Formula & Symmetry & Case & lab value & Theory & Result \\
\hline
Al1 Cu1 Se4 Si1 & #82 & - & - & DFT-r2SCAN & volume 23 Å³ per atom \\
B1 Nb1 Sn1 Ti1 & #187 & - & - & DFT-r2SCAN & mean Bader charge (Ti) 1.42 e; mean Bader charge (Nb) 1.10 e; mean Bader charge (Sn) -0.74 e; mean Bader charge (B) -1.78 e \\
B7 Ni1 Sc3 & #63 & - & - & DFT-r2SCAN & field gradient Vzz (Ni) 2.89 ×10²¹ V/m²; field gradient's asymmetry (Ni) 0.15; quadrupole coupling size (Ni) 11.3 MHz; highest NQR line (Ni) 5.69 MHz \\
B1 Ni1 Ru2 Sc1 & #123 & - & - & DFT-r2SCAN & quadrupole coupling size (Ni) 3.43 MHz; highest NQR line (Ni) 1.72 MHz; field gradient Vzz (Ru) 10.1 ×10²¹ V/m²; field gradient's asymmetry (Ru) 0.94; quadrupole coupling size (Ru) 112 MHz; highest NQR line (Ru) 30.0 MHz \\
Br8 Cd1 Ge3 & #166 & - & - & r²SCAN+rVV10 & volume 29 Å³ per atom \\
CoSiF$_6$·6H$_2$O & #2 & - & - & DFT-HSE06 & computed least direct gap 5.12 eV \\
Ba1 O48 Pb14 Sn1 Ti16 & #99 & - & - & DFT-HSE06 & computed band gap 2.5 eV \\
NiSi & Pmmn & - & NiSi (Pnma): plasma energy = 3.8 eV (Drude fit to optical constants) & DFT-r2SCAN & plasma energy (a) 5.0 eV; plasma energy (b) 4.8 eV; plasma energy (c) 5.5 eV \\
Ca1 F6 Li1 Lu1 & #143 & - & - & DFT-PBEsol & bulk modulus 89 GPa \\
Al4 In1 Sb5(010) surface & #44 & AlSb-terminated, with AlSb and InSb beneath & - & r²SCAN+rVV10 & outer atoms move out from slab middle (Sb) 0.22 Å; outer atoms move out from slab middle (Al) -0.58 Å \\
Pt2SiGe3 & Pn-3m & - & - & DFT-r2SCAN & density of states within about 0.4 eV of the Fermi level 0.339 states/eV per atom; highest zone-centre vibration of the computed cell 274.5 cm⁻¹; energy of mixing from PtSi2 and PtGe2 in the Fm-3m structure 25.58 meV/atom \\
Hf2 Ir1 Mn1 & #123 & - & - & DFT-r2SCAN & states at Fermi level with spin-orbit coupling 0.28 per eV per atom; cohesive energy with spin-orbit coupling 6.01 eV/atom \\
Lu2 O1 S2 & #14 & under 10 GPa & - & DFT-r2SCAN & volume 17 Å³ per atom \\
Ge2 Nb2 Ru3 & #160 & - & - & r²SCAN shifted to the HSE06 gap & refractive index at long wavelengths 4.84; electronic permittivity 23.5; refractive index at 589 nm 6.99; birefringence at long wavelengths 0.080; birefringence at 589 nm 0.104; onset of direct absorption at 1 per μm 1.44 eV \\
C11H19NO & P-1 & - & - & DFT-HSE06 & computed band gap 4.0 eV \\
Ce1 Li2 Se4 Sm1 & #10 & - & - & DFT-r2SCAN & electron density of states mass 0.80 m_e; effective density of conduction states at 300 K 1.8e+19 per cm³; distance to the next conduction band of its spin 0.04 eV; hole density of states mass 29 m_e; effective density of valence states at 300 K 3.9e+21 per cm³; distance to the next valence band of its spin 1.30 eV \\